We ran r2SCAN+rVV10 on La6AsSe2S3 [C2/m] and found that its average volume per atom is 27 A^3/atom. When Ti5Mo [P-1] is calculated with r2SCAN, the average volume per atom is 17 A^3/atom. When Tl2WBr6 [I4/m] is calculated with r2SCAN+U+rVV10, the average volume per atom is 30 A^3/atom. When La2GdAuO6 [P-1] is calculated with r2SCAN, the average volume per atom is 15 A^3/atom. We ran OFR2 on MgBr2 [P-3m1] and found that its average volume per atom is 26 A^3/atom. When AsP5 [Cm] is calculated with MACE-MPA-0+D3(BJ) (machine-learned potential), the average volume per atom is 19 A^3/atom. When Be3Hg2ZnS6 [P3m1] (-1.2% biaxial strain in the (0001) plane) is calculated with r2SCAN, the average volume per atom is 18 A^3/atom. We ran PBEsol on 8H-ZnS [P63mc] (+2.4% biaxial strain in the (11-20) plane) and found that its average volume per atom is 20 A^3/atom. When unstrained ZnS (8-layer polytype, P63mc) is measured, the volume is 19.71 Å³/atom (diffraction). We ran r2SCAN+rVV10 on a randomly substituted solid solution of Sc2Te0.312S2.688 [Fddd] and found that its average volume per atom is 22 A^3/atom. When Cu6ZnSn [Pmm2] is calculated with r2SCAN, the average volume per atom is 13 A^3/atom. When MgNi3Ag2 [P-3m1] is calculated with HSE06, the average volume per atom is 14 A^3/atom. We ran r2SCAN on W2Nb [Cmcm] (+2.4% biaxial strain in the (100) plane) and found that its average volume per atom is 17 A^3/atom. When La2Br4ICl [Amm2] (at 2 GPa) is calculated with PET-OMAD-S (machine-learned potential) (remark: doubtful: it relaxed to a cell whose proportions differ from the given one's by over 8%), the average volume per atom is 30 A^3/atom. When Mg4GaSn5 [P4/mmm] is calculated with r2SCAN, the average volume per atom is 23 A^3/atom. When PdPt2B [Pnma] is calculated with r2SCAN, the average volume per atom is 13 A^3/atom. When Ag2ZnSiS4 [I-4] is calculated with PET-OMAD-S (machine-learned potential), the average volume per atom is 20 A^3/atom. We ran PET-OMat-S (machine-learned potential) on AlIn7P2Sb6 [Pm] and found that its average volume per atom is 33 A^3/atom. We ran PET-OMat-S (machine-learned potential) on Al3AsSb2 [P3m1] (at 1 GPa) and found that its average volume per atom is 27 A^3/atom. When VRuP [P-62m] is calculated with r2SCAN, the average volume per atom is 13 A^3/atom. We ran LDA on Y2Ir2Cd [Immm] and found that its average volume per atom is 20 A^3/atom. When In6P3AsSb2 [P3m1] (-0.5% uniaxial strain along [1-100]) is calculated with r2SCAN, the average volume per atom is 29 A^3/atom. When LiC2O2 [C2/m] (-1% biaxial strain in the (010) plane) is calculated with HSE06, the average volume per atom is 11 A^3/atom. We ran r2SCAN+rVV10 on PoBr3 [P-1] and found that its average volume per atom is 35 A^3/atom. We ran PBEsol on HgPt5Pd2 [I4/mmm] and found that its average volume per atom is 15 A^3/atom. When InGa5AsSb5 [P3m1] is calculated with B1WC, the average volume per atom is 28 A^3/atom. We ran r2SCAN on CaPdMg6 [P4/mmm] and found that its average volume per atom is 25 A^3/atom. When BN [F-43m] (-2.4% uniaxial strain along [001]) is calculated with optB88-vdW, the average volume per atom is 6 A^3/atom. Measurements on unstrained BN (F-43m) find a volume of 5.91 Å³/atom (diffraction). When C14H18ClNO3 [P-1] is calculated with r2SCAN+rVV10, the average volume per atom is 9 A^3/atom. We ran HSEsol on Sr7PdGa16Te16Se16 [C2] and found that its average volume per atom is 29 A^3/atom. We ran r2SCAN+U on SnMoF6 [C2/m] and found that its average volume per atom is 19 A^3/atom. We ran r2SCAN on TaTe4 [P4/mcc] (+0.8% uniaxial strain along [001]) and found that its average volume per atom is 30 A^3/atom. In the lab, unstrained TaTe4 (P4cc) shows a volume of 28.89 Å³/atom (diffraction). We ran r2SCAN on VFe6Co [P4/mmm] and found that its average volume per atom is 12 A^3/atom.